crystal  symmetry  case  theory  remark  result  experiment
Zn2ScAsO6  C2/c  -  r²SCAN  -  energy separation between the two highest valence bands 0.00 eV  -
Zr4BN  Imma  -  r²SCAN  -  cell volume per atom 18 Å^3/atom  -
SnSb2Te4  Cmcm  -  r2SCAN+rVV10  -  interband contribution to ε2 at 0.5 eV 5.3; interband contribution to ε2 at 0.75 eV 28; interband contribution to ε2 at 1 eV 46; interband contribution to ε2 at 1.25 eV 51; interband contribution to ε2 at 1.5 eV 46; interband contribution to ε2 at 2 eV 39  -
Sc3Ni2CuZn3  P-62m  -  r²SCAN  -  zinc 3d occupation number per atom 9.9; DOS-weighted average of E − EF over occupied Zn 3d states -7.29 eV  -
RhMn3Ag2  Amm2  -  r²SCAN  not the ground state  density of states within about 0.2 eV of the Fermi energy 0.518 states/eV per atom; spin polarisation in the vicinity of the Fermi level -27.29 %; largest local spin magnetic moment μ_spin 4.187 μ_B  -
SrCo2Ga2  -  (100)-oriented film, ~10 Å thick  PBEsol  -  magnetic moment 0.1 Bohr magnetons per atom  -
CuAu (101) on top of zinc blende-structured SiC (110)  -  -  r2SCAN+rVV10  this method failed its lab check  ideal work of separation (W_sep) 2.30 J/m^2; work of adhesion (limited to the metal's work of cohesion) 2.30 J/m^2; wetting angle θ 51 °  -
Cu2CdSnTe4 (101)/V2O5 (001) stack  -  -  r2SCAN+rVV10 with HSE06 band edges  -  VBO (Cu2CdSnTe4 relative to V2O5) 2.43 eV; CBO (Cu2CdSnTe4 relative to V2O5) 0.11 eV  -
rhombohedral BiAlO3  -  -  a thermal average over PBEsol's bands (fitted to HSE06's, with spin-orbit coupling)  -  n-type conductivity effective mass from HSE06 bands 0.495 m₀  -
half-Heusler HoNiSb  -  -  r²SCAN  signs depend on the cell's orientation  lattice-mediated part of the Pockels coefficient r41 -0.72 pm/V  -
C4H8N2O3  P21  -  r2SCAN+rVV10  -  ⟨V_Bader⟩(C) 6.1 Å3; ⟨V_Bader⟩(H) 3.7 Å3; ⟨V_Bader⟩(O) 16.7 Å3; ⟨V_Bader⟩(N) 14.0 Å3  -
SmAg2Zn3  P6/mmm  -  phonons alone in r2SCAN, at 300 K  -  r2SCAN electron mean free path at 300 K 6.4 nm  -
SrNi2Si3  Cmcm  -  r²SCAN  -  nickel 3d occupation number per atom 8.9; DOS-weighted average of E − EF over occupied Ni 3d states -2.96 eV; silicon 3p occupation number per atom 3.2; DOS-weighted average of E − EF over occupied Si 3p states -4.49 eV  -
Zr2Se3Te  C2/m  +1.5% [010] uniaxial strain  HSE06+D3  -  cell volume per atom 28 Å^3/atom  -
Cu2ZnSnSeS3  P1  Li on Zn's site  r2SCAN with HSE06 band edges  -  (0/−) defect level above the top of the valence band 0.06 eV; (0/−) defect level below the bottom of the conduction band 1.10 eV  -
La3Pd7B2  R-3m  -  r²SCAN  -  DOS(EF) 0.57 per eV per atom  -
PbBiO2F  P21/m  (010) surface, 7.7 Å film  SevenNet-l3i5 (machine-learned potential)  -  surface energy per unit area 0.2 J/m^2  -
CuAt  F-43m  -  HSE06+D3  -  magnetic moment 0.0 Bohr magnetons per atom  -
Cs2Al2O(PO4)2  P-1  -  r²SCAN  -  calculated lowest direct bandgap 5.89 eV  -
anhydrous magnesium sulfate(021) slab  Pnma  top layer 0.5 O (out of MgSO2), then half a layer of O, half a layer of O, MgSO1.5 (out of MgSO2) and O, from the bulk band edges  HSE06  -  valence band maximum below the vacuum level 9.2 eV  -
Pt4Cd3Al  I4/mmm  same cell size and shape as Pt4Zn3Al  HSE06  -  K0 322 GPa  -
α-calcium difluoride  -  F_i-O_F complex  r²SCAN  O_F–F_i(+1) has rearranged away from the named sites; the host may rearrange around O_F(+1)  pair binding energy (O_F (q = +1) + F_i (q = 0) → (O_F–F_i) (q = +1), positive = bound) 1.90 eV  -
CaLaPt2Ga2  P-3m1  -  r²SCAN  -  Ca-3d N(EF) per eV per Ca atom 0.35; La-5d N(EF) per eV per La atom 0.69; La-4f N(EF) per eV per La atom 0.12; Pt-5d N(EF) per eV per Pt atom 0.25; Ga-4s N(EF) per eV per Ga atom 0.042; Ga-4p N(EF) per eV per Ga atom 0.79  -
benitoite-type KCaP3O9  -  -  r²SCAN  -  shear modulus 22.3 GPa; Young's modulus E 57.9 GPa; ν 0.30; D_calc 2.50 g cm⁻³; bulk modulus of elasticity 47.4 GPa; universal anisotropy index (5G_V/GR + KV/KR − 6) 0.06  -
SmCuS2  P2_1/c  -  r²SCAN  -  phonon cut-off frequency ν_max 320 cm-1; highest zone-center longitudinal optical phonon frequency 320 cm-1; mean phonon frequency 178 cm-1; Debye temperature ΘD based on the mean phonon frequency ⟨ω⟩ 341 K; largest phonon band gap 15 cm-1; vibrational zero-point energy 33.0 meV per atom  -
C2/m Al2O3(100) on Pnma CsPbBr3(010)  -  -  r2SCAN+rVV10  -  separation work 0.416 J/m^2; minimum atom–atom distance between film and substrate 2.87 angstrom; interfacial dipole -0.648 eV  -
Ce3InS6  P2_12_12  -  r²SCAN  -  sulfur 3p occupation number per atom 4.6; normalized first moment of the occupied S 3p projected density of states about the VBM -3.17 eV  -
K4BeBi2  R-3m  -  r2SCAN+rVV10  -  formation enthalpy -0.4 eV/atom  -
B20 rhenium monosilicide  -  -  PBEsol  -  length of lattice vector a 4.758 angstrom  a = 4.775 Å (powder)
MnAu5  Cmmm  -  LDA  doubtful: it includes the strain energy of another functional's geometry  formation enthalpy 0.1 eV/atom  -
NaCa2InF8  Pmmm  -  r²SCAN  -  EFG Vzz (Na) -0.96 ×10²¹ V/m²; sodium electric field gradient (EFG) asymmetry parameter 0.56; magnitude of the Na quadrupole coupling constant 2.41 MHz; highest-frequency Na NQR line 1.27 MHz; EFG Vzz (Ca) 1.31 ×10²¹ V/m²; calcium electric field gradient (EFG) asymmetry parameter 0.39  -
Gd2Ni12As7  P-6  Ba substituting for Gd (18-fold site), 1 in 4  PBEsol  -  substitutional energy 2.1 eV  -